Calculated properties

Crystal	Symmetry	System	Theory	Remark	Result	experiment
RbScTe<sub>2</sub>	R-3m	uniaxially strained by -1% along [1-100]	HSE	-	calculated direct gap E<sub>g</sub>,dir 2.207 eV	-
wolframite-type magnesium tungstate	-	H interstitial (H<sub>i</sub>)	r2SCAN with HSE06 band edges	further charges may be stable	unpaired electron count at charge +1 0.00; unpaired electron count at charge 0 1	-
HoPdSb	P6<sub>3</sub>mc	-	r²SCAN	4f moments left out	magnetic moment per atom 0.00 μB per atom	-
ordered Mg<sub>0.125</sub>Zn<sub>0.875</sub>Se	F-43m	Mg 2p3/2 XPS peak	HSE	-	binding energy with respect to the top of the valence band 48.97 eV	-
fcc calcium	Fm-3m	-	AM05	-	longitudinal sound velocity 4.20 km/s; transverse sound velocity v<sub>t</sub> 2.26 km/s; characteristic Debye temperature Θ 212 K	longitudinal speed of sound = 4.39 km/s, transverse speed of sound = 2210 m/s (α (Cu type, fcc)), Debye temperature = 230 K (fcc)
TiFe<sub>5</sub>Si<sub>2</sub>	P4/mmm	-	r²SCAN	the magnetic order is undecided	magnetic moment per atom 0.51 μB per atom	-
CuAlP<sub>2</sub>Se<sub>6</sub>	R3	substitutional As impurity at the Se site (As<sub>Se</sub>), 9b position, fractional coordinates 0.03, 0.65, 0.98	r2SCAN+rVV10 with HSE06 band edges	-	(0/+) charge transition level above the VBM 0.51 eV; (0/+) charge transition level below the CBM 1.76 eV; (-/0) charge transition level above the VBM 1.19 eV; (-/0) charge transition level below the CBM 1.07 eV	-
Co<sub>5</sub>Se<sub>8</sub>(001) surface	F-43m	film thickness 9.7 Å	r²SCAN	-	N(E) within ~0.2 eV of E<sub>F</sub> 0.527 states/eV per atom	-
cubic lead hafnate	-	-	r²SCAN	-	mean atomic volume 14.1 Å3/atom	PbHfO3 (Pbam): volume = 14.12 Å³/atom (diffraction)
Ba<sub>5</sub>Cr<sub>3</sub>O<sub>13</sub>	P2<sub>1</sub>	-	r2SCAN+U	-	valence-band effective DOS at 300 K 8.4e+20 per cm³; separation of the two highest valence bands in the VBM spin channel 0.00 eV; separation of the valence-band edges of the two spin channels 0.75 eV	-
VTc<sub>7</sub>	P-6m2	-	r²SCAN	-	magnetic moment per atom 0.13 μB per atom	-
CaAgO2	Cmme	(010) surface, ending in CaO over AgO	r²SCAN	-	work function φ 3.33 eV	-